Q: What does hybrid DFT (HSE06) give for Bi-IV [Cmce] (+4.5% uniaxial strain along [001], other dimensions held)?
A: The calculated E_gap is 0.00 eV.
Experiment gives Bi (phase not stated) a band gap of 0.8 eV (monolayer, planar honeycomb bonded to SiC(0001), topologically nontrivial gap).

Task: estimate the hybrid DFT (HSE06) result for LiPdRhF6 [P-31c].
Answer: calculated E_gap 3.39 eV

Task: estimate the hybrid DFT (HSE06) result for Cs3BiU2S9 [P-3m1].
Answer: calculated E_gap 1.26 eV

Q: What does hybrid DFT (HSE06) give for CGe3Si2Ta2 [#35]?
A: The calculated E_gap is 0.00 eV.

Q: What does hybrid DFT (HSE06) give for Cl8Mn2PuRb [#155]?
A: The calculated E_gap is 3.35 eV.

Task: estimate the hybrid DFT (HSE06) result for Ag2Al2SeTe3 [#5].
Answer: calculated E_gap 2.07 eV

Q: What does r²SCAN+D3(BJ) give for NbS8Sn3 [#164] (at 2 GPa)?
A: The calculated E_gap is 0.00 eV.

Q: What does GW (G₀W₀@HSE06) give for GaSb (start: HSE06)?
A: The calculated E_gap is 1.08 eV.
When it is measured, the band gap is 0.7 eV (zincblende, 300 K).

Task: estimate the hybrid DFT (HSE06) result for Br3CsPb [#140].
Answer: calculated E_gap 2.55 eV

Q: What does mBJ give for C6GeSi3 [#8]?
A: The calculated E_gap is 1.31 eV.

Task: estimate the hybrid DFT (HSE06) result for Al4Pt2TiW [#25] (-1% biaxial strain in the (001) plane).
Answer: calculated E_gap 0.00 eV

Task: estimate the GW (G₀W₀@HSE06) result for C2H2N2O [#62] (at 3 GPa).
Answer: calculated E_gap 7.27 eV

Q: What does SG4 give for CoNi2PtSi4 [#38] (Amm2 order with 60% unlike pairs)?
A: The calculated E_gap is 0.00 eV.

Task: estimate the r²SCAN+rVV10 result for CH4LaNaO7P2 [#14].
Answer: calculated E_gap 5.54 eV

Task: estimate the DFT (LDA) result for Co8NbTaW2 [#156] (-4.5% uniaxial strain along [1-100]).
Answer: calculated E_gap 0.00 eV

Task: estimate the DFT (LDA) result for BiGaO6S [#149].
Answer: calculated E_gap 2.34 eV

Task: estimate the r²SCAN+rVV10 result for AsIn2N [#33].
Answer: calculated E_gap 0.15 eV

Task: estimate the HSEsol result for CaNb2Pt2 [#139].
Answer: calculated E_gap 0.00 eV

Q: What does DFT-PBEsol give for Ba3F2Si [#71]?
A: The calculated E_gap is 0.00 eV.

Task: estimate the DFT (r2SCAN) result for B1 NY (+3% uniaxial strain along [001], other dimensions held).
Answer: calculated E_gap 0.57 eV
In the lab, unstrained NY (Fm-3m) shows a band gap of 1.5 eV.

Task: estimate the rVV10 result for CSe2 [#205].
Answer: calculated E_gap 2.14 eV

Q: What does hybrid DFT (HSE06) give for a (100) slab of Ge2MgSrZn [#119] (10.9 Å film)?
A: The calculated E_gap is 0.00 eV.

Task: estimate the hybrid DFT (HSE06) result for ZnCN2 [I-42d].
Answer: calculated E_gap 4.94 eV
Experimentally, it has a band gap of 4.32 eV (indirect gap).

Task: estimate the DD-r²SCANH result for Ce2N2Se [#164] (-2% biaxial strain in the (0001) plane).
Answer: calculated E_gap 1.68 eV